[PBE] BaNiGe (space group Pnma): ρ_calc = 5.82 g/cc, formation energy with respect to competing phases = -44 meV per atom, cohesive energy (E_coh) = 3.96 eV per atom, density of states at the Fermi energy = 0.68 per eV per atom
[LDA] Sr2NI (space group R-3m): mean atomic volume = 25.1 A^3/atom; vs lab value: volume 26.83 Å³/atom (diffraction)